With r²SCAN, we obtain for Ni7B3 [P63mc] a magnetization M of 0.00 μB per atom.
With r²SCAN, we obtain for H7 Mg2 Mn1 [Fmm2] a magnetization M of 0.00 μB per atom.
With r2SCAN+rVV10, we obtain for Cl6 Cs2 Th1 [Cmcm] a magnetization M of 0.00 μB per atom.
With GGA-PBE, we obtain for half-Heusler TiPtSn [F-43m] a magnetization M of 0.00 μB per atom.
Calculations on Cl1 S1 Sb1 [P2$_{1}$/m] with r2SCAN+D4 yield a magnetization M of 0.00 μB per atom.
Calculations on LiPaRh2 [Fm-3m] with r²SCAN yield a magnetization M of 0.00 μB per atom.
Calculations on hexagonal GaTe with r2SCAN+rVV10 yield a magnetization M of 0.00 μB per atom.
Calculations on I1 O1 Tb1 [P4/nmm] with r2SCAN+rVV10 (remark: 4f moments left out) yield a magnetization M of 0.00 μB per atom.
With r2SCAN+U, we obtain for Cd1 Cr1 F5 Na1 [Pmmm] a magnetization M of 0.00 μB per atom.
With r2SCAN+U, we obtain for Fe2 Gd1 La1 O6 [Pmc2$_{1}$] (remark: the magnetic order is undecided) a magnetization M of 0.00 μB per atom.
With r2SCAN+U, we obtain for Fe1 Nb2 O8 Sc1 [P2/c] a magnetization M of 0.00 μB per atom.
Calculations on O6 Sb1 Sc3 [P-3] with r2SCAN+D4 yield a magnetization M of 0.00 μB per atom.
With r²SCAN, we obtain for Ba1 Mn1 Pr2 S5 [I4/mcm] (remark: 4f moments left out) a magnetization M of 0.00 μB per atom.
With r²SCAN, we obtain for C2 K2 Pt1 [P6$_{3}$/mmc] a magnetization M of 0.00 μB per atom.
With GGA-PBE, we obtain for spinel FeCr$_{2}$S$_{4}$ [Fd-3m] a magnetization M of 0.29 μB per atom. Experiment gives FeCr2S4 (Fd-3m) a net moment of 0.269 μB/atom (at 4.2 K, by magnetometry, on a single crystal).
With r²SCAN, we obtain for Al6 Li2 Pt3 [P-3m1] a magnetization M of 0.00 μB per atom.
With r²SCAN, we obtain for PbSc2Zr2O6 [I4/mmm] a magnetization M of 0.00 μB per atom.
With HSE, we obtain for Li3Mg5SnBi3 [R3m] a magnetization M of 0.00 μB per atom.
With r2SCAN+rVV10, we obtain for C2 Ca1 N2 Ni1 [Cm] a magnetization M of 0.00 μB per atom.
Calculations on H1 Mn1 O5 S1 [C2/c] with GGA-PBE yield a magnetization M of 0.00 μB per atom.
Calculations on Ag1 La1 Lu2 [P4/mmm] with r²SCAN yield a magnetization M of 0.00 μB per atom.
Calculations on Ba4 Bi4 Na1 Tl1 [I222] with r2SCAN+rVV10 yield a magnetization M of 0.00 μB per atom.
Calculations on F6 Li2 U1 [P31m] with HSE yield a magnetization M of 0.00 μB per atom.
With r²SCAN, we obtain for K5Na [P63/mmc] a magnetization M of 0.00 μB per atom.
Calculations on Ca3 Ga4 S5 Se4 [P-3m1] with r2SCAN+rVV10 yield a magnetization M of 0.00 μB per atom.
Calculations on K4BaU3O12 [R-3] with r2SCAN+rVV10 yield a magnetization M of 0.00 μB per atom.
Calculations on Br6 Hg4 O5 Sb4 [P2$_{1}$/c] with r²SCAN yield a magnetization M of 0.00 μB per atom.
Calculations on Au1 Ba2 Hg1 Sb2 [P-6m2] with r2SCAN+rVV10 yield a magnetization M of 0.00 μB per atom.
With r2SCAN+U+rVV10, we obtain for Cl4 Fe1 Ti1 [C2/m] a magnetization M of 0.00 μB per atom.
Calculations on beta-NaS with r2SCAN+rVV10 yield a magnetization M of 0.00 μB per atom.
Calculations on Cd1 H2 O2 [P2$_{1}$] with rev-vdW-DF2 yield a magnetization M of 0.00 μB per atom.
Calculations on Cs2KAsCl6 [Fm-3m] with r2SCAN+rVV10 yield a magnetization M of 0.00 μB per atom.